Crystal & Symmetry & Case & Theory & Remark & Result & experiment \\
\hline
ordered Sc$_{0.5}$In$_{0.5}$N & #115 & under biaxial strain of +0.5% in the (001) plane & DFT (PBEsol) & - & volume 15 Å³ per atom & - \\
rutile ZnF$_{2}$ & #136 & under biaxial strain of +2% in the (001) plane & HSE06@PBE & - & theoretical band gap 6.0 eV & unstrained ZnF2 (P42/mnm): band gap 7.0 eV \\
WS$_{2}$ grown at 700 °C (anion share 0) with Nb at a doping level of 10^19.2 cm⁻³ & - & - & HSE06 defect energies in mass action & - & log₁₀ of the free-hole density n$_{h}$ in cm⁻³ 18.04; supersaturation Δμ -0.190 eV & - \\
BP & - & nanosheet, bilayer, parallel stacking, B over B & DFT-LDA & - & interlayer binding energy of the bilayer 0.115 J/m² & - \\
CrOs2Be & Fm-3m & - & r2SCAN meta-GGA & the magnetic order is undecided & net spin moment 0.1 μ_B/atom & - \\
SrNi3O6 & P2/m & - & r2SCAN meta-GGA & - & energy relative to the most stable decomposition products 36 meV/atom & - \\
SnCs$_{2}$Br$_{5}$Cl & #107 & - & r2SCAN meta-GGA & - & heat of formation -1.6 eV per atom & - \\
SnPbSr$_{2}$F$_{8}$ & #99 & - & HSE06@PBE & - & theoretical band gap 4.3 eV & - \\
NbAgO$_{3}$ & #46 & - & r2SCAN meta-GGA & - & conduction-band density of states effective mass 0.81 m_e; minimum directional electron effective mass 0.56 m_e; m*$_{e}$ along the heaviest axis 1.07 m_e; CB to CB+1 separation ΔE at the CBM k-point 0.37 eV; density of states effective mass of holes m$_{dh}$ 11.38 m_e; lowest hole effective mass in any crystal direction 3.78 m_e & - \\
PdNiTl$_{2}$F$_{6}$ & #225 & - & DFT (PBE) & - & heat of formation -1.6 eV per atom & - \\
Fe$_{2}$YSi$_{2}$ & #139 & double counting: fixed, kelvin: 600 & PBEsol+DMFT at 600 K with a fixed double counting & - & proportion of states on the magnetic ions at the poorer edge of the DMFT band gap, defined as 0 if the gap is absent or set by a broad band 0.0 % & - \\
Ni$_{3}$Cs$_{2}$S$_{4}$ & #69 & - & HSE06 hybrid DFT & - & theoretical band gap 2.4 eV & - \\
Ru$_{3}$Nb$_{2}$Ti & #123 & - & DFT (PBEsol) & - & volume 15 Å³ per atom & - \\
Eu$_{2}$BN$_{2}$Br & #166 & - & r2SCAN meta-GGA & - & density 5.64 g/cc; energy relative to the most stable decomposition products -41 meV/atom; cohesion energy 5.17 eV per atom & - \\
GaYN$_{2}$ & #115 & - & PET-MAD-S 1.6 (machine-learned potential) & - & lowest Γ-point phonon frequency excluding acoustic modes (imaginary reported as negative) 177.1 1/cm; average lattice thermal conductivity at 300 K 30.22 W/(m K); lattice thermal conductivity perpendicular to the c axis at 300 K 35.07 W/(m K); c-axis lattice thermal conductivity at 300 K 20.51 W/(m K); orientation-averaged phonon thermal conductivity at 300 K for isotopically pure material 30.54 W/(m K) & - \\
3R-AlCuO$_{2}$ & - & - & r2SCAN+rVV10 & - & density 5.18 g/cc; energy relative to the most stable decomposition products -23 meV/atom; cohesion energy 5.72 eV per atom & density 5.104 g/cm³ (rhombohedral, X-ray) \\
AlGaO$_{3}$ & #148 & - & HSE06 hybrid DFT & - & Heyd–Scuseria–Ernzerhof (HSE06) bulk modulus B 246 GPa; shear modulus (HSE06) 126 GPa; HSE06 Young's modulus 324 GPa & - \\
KBCl$_{4}$ & #40 & - & DFT (PBE) & - & theoretical band gap 5.7 eV & - \\
SrGeO$_{3}$ & #221 & - & r2SCAN, averaged at 300 K & - & average effective mass of holes 1.72 m_e & - \\
LiF & Amm2 & - & r2SCAN meta-GGA & - & heat of formation -3.1 eV per atom & LiF (Fm-3m): formation enthalpy -617 kJ/mol (298 K) \\
β-pyrochlore Os$_{2}$RbO$_{6}$ & - & - & DFT (PBEsol) & - & lattice parameter along the a axis 10.12 angstrom; density 7.210 g/cc; mean NN distance 2.042 angstrom; d$_{min}$(Rb–first shell) 3.137 angstrom; longest Rb–neighbour distance in the first coordination sphere 3.137 angstrom & a = 10.114 Å (β-pyrochlore) \\
Sn$_{3}$Sr & #221 & - & r2SCAN+rVV10 & - & heat of formation -0.4 eV per atom & - \\
Ni$_{5}$NbTe$_{2}$ & #139 & - & r2SCAN+rVV10 & - & heat of formation -0.2 eV per atom & - \\
B4 ZnO & - & - & DFT (PBE) & - & theoretical band gap 0.8 eV & band gap 3.3 eV (298 K) \\
MnCsO$_{2}$ & #122 & - & r2SCAN meta-GGA & - & energy relative to the most stable decomposition products 102 meV/atom; density of states at the Fermi level 0.33 per eV per atom & - \\
ordered Zr$_{0.5}$Ti$_{0.5}$Br & - & nanosheet, bilayer, 180° twist, Br on top of Ti & DFT-LDA & - & density of states within about 0.2 eV of the Fermi energy 0.605 states/eV per atom; interlayer binding energy of the bilayer 0.173 J/m² & - \\
ordered NbAs$_{0.5}$P$_{0.5}$ & #7 & under biaxial strain of -1.5% in the (001) plane & DFT (PBE) & - & strain energy 8.249 meV/atom; mean in-plane stress σ$_{∥}$ (positive = tensile) -5.029 GPa & - \\
Nb$_{2}$Ra$_{2}$O$_{7}$ & #36 & - & r2SCAN, at 0 K, by one route & - & spontaneous electric polarisation (P$_{s}$) 42.5 μC/cm² & - \\
Zn7Al & R-3m & - & r2SCAN meta-GGA & - & volume 15 Å³ per atom & - \\
Ga$_{3}$Ni$_{2}$ & #164 & under biaxial strain of +2% in the (0001) plane & DFT (PBEsol) & - & lattice strain perpendicular to the (0001) planes -1.044 % & - \\
MnGa4 & Im-3m & transition: Néel & PBE force theorem, Monte Carlo & - & Néel temperature T_N from force-theorem exchange parameters 433 K & Néel temperature 393 K (by magnetic susceptibility, on several crystals glued together) \\
NbS$_{2}$ & - & nanosheet & rSCAN & - & vacuum work function 6.2 eV & - \\